Computed values

| Compound | Space group | Case | Method | Result | experimental value |
|---|---|---|---|---|---|
| NaCuMnSe2S | Cmcm | - | DFT-r2SCAN | formation energy relative to the convex hull 50 meV atom⁻¹; E_coh per atom 3.44 eV per atom; density of states at the Fermi level 0.31 per eV per atom; unrenormalized Sommerfeld coefficient γ0 4.38 mJ/(mol K²); density 4.73 g/cc | - |
| Ta2Ir2InSb | I-42d | - | DFT-r2SCAN | Cv (T = 50 K) 44.4 J/(mol K); Cv (T = 100 K) 101.4 J/(mol K); Cv (T = 200 K) 135.0 J/(mol K); Cv (T = 298 K) 142.8 J/(mol K); Cv (T = 600 K) 147.6 J/(mol K); Cv (T = 1000 K) 148.8 J/(mol K) | - |
| SrCaNb2O6 | I-42m | (100) surface, 5.6 Å film | PBEsol+DMFT | electronic specific heat coefficient 28.18 mJ/(mol K²) | - |
| MgScNb2N4 | P2/m | - | DFT-r2SCAN | formation energy relative to the convex hull 109 meV atom⁻¹; E_coh per atom 6.20 eV per atom; density of states at the Fermi level 0.39 per eV per atom; unrenormalized Sommerfeld coefficient γ0 7.28 mJ/(mol K²); density 6.06 g/cc | - |
| V2FePt6 | P-62m | - | DFT-r2SCAN | formation energy relative to the convex hull 90 meV atom⁻¹; E_coh per atom 5.78 eV per atom; density of states at the Fermi level 0.63 per eV per atom; unrenormalized Sommerfeld coefficient γ0 13.41 mJ/(mol K²); density 16.83 g/cc; ΔHf (incl. SOC) -0.414 eV per atom | - |
| ScPt | Cmcm | - | DFT-r2SCAN | formation energy relative to the convex hull 0.0 meV atom⁻¹; E_coh per atom 6.17 eV per atom; density of states at the Fermi level 0.53 per eV per atom; unrenormalized Sommerfeld coefficient γ0 2.50 mJ/(mol K²); density 11.01 g/cc; ΔHf (incl. SOC) -1.295 eV per atom | ScPt (CsCl type, Pm-3m): Sommerfeld coefficient 2.64 mJ/(mol K²); ScPt (Pm-3m): formation enthalpy -209.6 kJ/mol, or -1.086 eV/atom |
| Ba2Mn2FeCoP4 | C222 | at a pressure of 6 GPa | PBEsol+DMFT | electronic specific heat coefficient 21.49 mJ/(mol K²) | - |
| Zr2TeI2 | P63/mmc | - | r2SCAN+rVV10, harmonic, at constant volume | CV(298 K) from r2SCAN harmonic phonons 119.5 J/(mol K) | - |
| FeGe2 | - | slab model of the (100) surface, around 9 Å in thickness | PBEsol+DMFT | electronic specific heat coefficient 21.873 mJ/(mol K²) | - |
| Rh5Pt2 | I4/mmm | - | DFT-r2SCAN | formation energy relative to the convex hull 14 meV atom⁻¹; E_coh per atom 5.52 eV per atom; density of states at the Fermi level 1.39 per eV per atom; unrenormalized Sommerfeld coefficient γ0 23.03 mJ/(mol K²); density 15.14 g/cc; ΔHf (incl. SOC) -0.010 eV per atom | - |
| IrPt2Sb6 | P-31m | - | DFT-r2SCAN | formation energy relative to the convex hull 108 meV atom⁻¹; E_coh per atom 4.14 eV per atom; density of states at the Fermi level 0.32 per eV per atom; unrenormalized Sommerfeld coefficient γ0 6.93 mJ/(mol K²); density 10.28 g/cc; ΔHf (incl. SOC) -0.382 eV per atom | - |
| MoFe14Al | Cmmm | - | DFT-r2SCAN | formation energy relative to the convex hull 51 meV atom⁻¹; E_coh per atom 4.66 eV per atom; density of states at the Fermi level 0.56 per eV per atom; unrenormalized Sommerfeld coefficient γ0 21.3 mJ/(mol K²); density 7.79 g/cc | - |
| Ba2SrInO | P4/mmm | - | r2SCAN+rVV10 | formation energy relative to the convex hull 31 meV atom⁻¹; E_coh per atom 3.83 eV per atom; density of states at the Fermi level 0.36 per eV per atom; unrenormalized Sommerfeld coefficient γ0 4.25 mJ/(mol K²); density 5.26 g/cc | - |
| Mo3Cr | Pm-3n | - | DFT-r2SCAN | lowest Γ-point phonon frequency excluding acoustic modes (imaginary reported as negative) 131.4 cm⁻¹; mean linear expansion coefficient α at room temperature 5.176 ppm/K; Grüneisen γ(300 K) 1.603; Cp (300 K) 94.52 J/(mol K); S(298.15 K) 112.40 J/(mol K) | - |
| AgCu2SbO4 | Pm | - | PET-OMat, harmonic, at constant volume, on a structure that the potential relaxed and DFT didn't | harmonic phonon heat capacity at 298 K calculated with a machine-learned potential 162.4 J/(mol K) | - |
| CsNa3Hg | P21/m | - | DFT-r2SCAN | formation energy relative to the convex hull 10 meV atom⁻¹; E_coh per atom 0.99 eV per atom; density of states at the Fermi level 0.50 per eV per atom; unrenormalized Sommerfeld coefficient γ0 5.85 mJ/(mol K²); density 3.11 g/cc; ΔHf (incl. SOC) -0.128 eV per atom | - |
| Ti3NbB4 | Pm | - | DFT-r2SCAN | formation energy relative to the convex hull 1 meV atom⁻¹; E_coh per atom 6.54 eV per atom; density of states at the Fermi level 0.42 per eV per atom; unrenormalized Sommerfeld coefficient γ0 8.00 mJ/(mol K²); density 5.37 g/cc | - |
| double perovskite Ca2NiWO6 | - | - | r2SCAN+U | Cv (T = 50 K) 25 J/(mol K); Cv (T = 100 K) 79 J/(mol K); Cv (T = 200 K) 156 J/(mol K); Cv (T = 298 K) 194 J/(mol K); Cv (T = 600 K) 232 J/(mol K); Cv (T = 1000 K) 243 J/(mol K) | - |
| LaCeBe26 | F432 | - | DFT-r2SCAN | formation energy relative to the convex hull 0.0 meV atom⁻¹; E_coh per atom 3.96 eV per atom; density of states at the Fermi level 0.28 per eV per atom; unrenormalized Sommerfeld coefficient γ0 18.2 mJ/(mol K²); density 3.07 g/cc | - |
| VB2 | R-3m | - | DFT-PBEsol | S(298.15 K) 34.83 J/(mol K) | VB2 (P6/mmm): standard entropy 30.12 J/(mol K) (298.15 K) |
| La4RuIr | Cmmm | - | PBEsol+DMFT | electronic specific heat coefficient 8.970 mJ/(mol K²) | - |
| SnGeSi2O8 | Cmm2 | - | PET-OMAD-S (machine-learned potential) | lowest Γ-point phonon frequency excluding acoustic modes (imaginary reported as negative) 154.9 cm⁻¹; mean linear expansion coefficient α at room temperature 5.221 ppm/K; Grüneisen γ(300 K) 1.238; Cp (300 K) 199.0 J/(mol K); S(298.15 K) 151.7 J/(mol K) | - |
| LaAuPd2 | R3m | - | PBEsol+DMFT | electronic specific heat coefficient 4.052 mJ/(mol K²) | - |
| Ti2MoAl | P4/mmm | - | DFT-r2SCAN | formation energy relative to the convex hull 0.0 meV atom⁻¹; E_coh per atom 5.01 eV per atom; density of states at the Fermi level 0.58 per eV per atom; unrenormalized Sommerfeld coefficient γ0 5.48 mJ/(mol K²); density 5.66 g/cc | - |